Q: What does a hybrid's calculation of manganese's light (HSE06 ΔSCF on r2SCAN+U's structure, scaled to measurement) give for SrSO4 (strontium sulfate) in Cmcm, orthorhombic?
A: The Mn²⁺ emission energy is 2.54 eV.